Calculated properties

According to r2SCAN + SOC, free carriers (electrons) in Ag3(SeO4)F [P-43m] (remark: The undoped crystal's own electrons and holes change the coefficient by 10 μV/K or more up to 10¹⁸ per cm³ at 600 K and up to 10¹⁹ at 900 K, and the second set's often at heavier doping and lower temperature too. Those values hang on the gap, and on giving electrons and holes the same relaxation time. r2SCAN usually makes a gap too narrow. HSE06 gives these bands a gap of 1.97 eV) has an absolute Seebeck coefficient S(T = 300 K) at doping level N = 1e+18 cm⁻³ of -356 uV/K, an absolute Seebeck coefficient S(T = 300 K) at doping level N = 1e+19 cm⁻³ of -171 uV/K and an absolute Seebeck coefficient S(T = 300 K) at doping level N = 1e+20 cm⁻³ of -49 uV/K.

According to r²SCAN, BaMg11Au [C2/m] has a net magnetic moment μ of 0.00 μ_B/atom.

At the r²SCAN level, Ag6TcF12 [R-3] shows a ρ × λ (worst axis) of 105 ×10⁻¹⁶ Ω m² and a charge-current spin polarization Pj of 100 %.

According to r2SCAN+rVV10, NaLi2Ti4Ga5 [P4/nmm] has an elastic shear modulus of 22 GPa and a Young modulus of 53 GPa.

At the r2SCAN+rVV10 level, non-crystalline Al0.66Ca0.2Si0.14OxNy (N/(N+O) = 0.17) (remark: a learned potential made the glass) shows a dens. of 2.969 g/cc, a Young modulus of 131.631 GPa, a mean number of nearest neighbours around a cation of 4.602, a bond length averaged over all bonds of 1.956 Å and an energy of formation from the elements of -2.874 eV atom⁻¹.

According to r²SCAN, Sr2MgGa2 [C2/m] (remark: metallic, and in good metals electrons carry most of the heat) has a B/G of 1.96, a vl of 3.73 km/s, a speed of sound (transverse waves) of 2.05 km/s, an average speed of sound of 2.29 km/s, a Debye temperature (ΘD) of 223 K and a minimum lattice thermal conductivity κ_min of 0.46 W/m·K.

At the r²SCAN level, CsSrGaCl6 [P312] shows an average ε∞ of 2.414, a mean long-wavelength refractive index of 1.554 and a double refraction (ne − no) of -0.061.

According to GGA-PBEsol, NiPdGaAl [F-43m] has a c44 of 82.09 GPa, a ħω_p (directional average) of 7.533 eV, a direction-averaged ρλ of 7.613 10⁻¹⁶ Ω m² and a polycrystalline Poisson's ratio ν (Hill average) of 0.387.

According to r2SCAN with HSE06 band edges, C(N) in gamma-TaON (4i, frac. coords. 0.26 0 0.15, growth conditions minimizing the defect's E_form) (remark: further charges may be stable) has a defect formation energy at the valence band maximum (q = +2) of 0.30 eV, a defect formation energy at the valence band maximum (q = +1) of 2.14 eV, a defect formation energy at the valence band maximum (q = 0) of 3.28 eV and a defect formation energy at the valence band maximum (q = -1) of 4.46 eV.

At the r²SCAN level, H(i) in ErMg8 [P3m1] (remark: 4f moments left out) shows a H–host binding energy for a single guest atom of 1.06 eV, an effective volume of one added hydrogen atom of 2.7 Å^3 and a change in total cell magnetisation on addition of one hydrogen atom of 0.00 Bohr magnetons.

At the r2SCAN+U shifted to the HSE06 gap level, V6O7F5 [P1] shows a refractive index at 589 nm for light polarized at 42° to a of 1.83, a refractive index at 589 nm at 52° to the c axis of 2.21 and a refractive index at 589 nm in a direction 36° from the b axis of 2.93.

According to r2SCAN with HSE06 band edges, ScRh in contact with 6H-SiC(000-1) (remark: this method failed its lab check) has a φBn of 1.47 eV and a φBp of 1.43 eV.

At the r2SCAN+rVV10 level, Ba3Pd4Sb4 [C2/m] shows a mean atomic volume of 27.1 Å³/atom.

Measurements on Mg2Au (Pnma) find a volume of 19.01 Å³/atom (diffraction). According to r²SCAN, Mg2Au [Pnma] has a mean atomic volume of 18.9 Å³/atom.

According to HSE, Ba4Y2Cu5FeO14 [Cmmm] has a largest sphere-integrated Fe moment magnitude of 2.58 Bohr magnetons and a largest sphere-integrated Cu moment magnitude of 0.68 Bohr magnetons.

According to HSE, the Mg(Si)–Na(i) pair in α-quartz SiO2 has a magnetic moment (q = 0) of 1 Bohr magnetons and a magnetic moment (q = -1) of 0 Bohr magnetons.

At the HSE level, InMoO4 [P2_1/c] shows a theoretical smallest direct gap of 1.73 eV.

According to MACE-MPA-0 (machine-learned potential), ScIn2S4 [Imma] (shear strain of +3% between the [100] and [001] directions) has an E_strain of 1.243 meV per atom and a stress in shear of 0.561 GPa.

At the r²SCAN level, 3R-NbS2 shows a Drude plasma frequency for E ∥ a of 3.49 eV, an unscreened plasma frequency along b of 3.49 eV, a plasma frequency along the c axis of 0.56 eV and an average plasma frequency parallel to the layers calculated with r2SCAN of 3.49 eV.

At the r2SCAN with HSE06 band edges level, Al on Be's site in BeCdGe2P4 [I-4] (in the growth that favours it most) (remark: further charges may be stable) shows a formation energy with the Fermi level at midgap of 0.03 eV.

According to r2SCAN + SOC, CdZn4Te4S [Imm2] has an undoped electrical conductivity over relaxation time at 900 K of 0.00068 ×10¹⁸ per Ω m s.

At the r²SCAN level, antimony-121 Mössbauer spectra of NbSnSb [Fmmm] shows a Sb Mössbauer isomer shift with respect to InSb of 0.09 mm/s, a Sb quadrupole coupling constant of 7.87 mm/s, an EFG tensor eigenvalue Vzz for Sb of -17.9 ×10²¹ V/m² and an EFG asymmetry parameter η at the Sb site of 0.55.

At the r2SCAN+U level, Ba4YPu3O12 [P-1] shows a net magnetic moment μ of 0.15 μ_B/atom.

At the r²SCAN level, Si2B11P [Cm] shows a ΔHf of -0.18 eV atom⁻¹.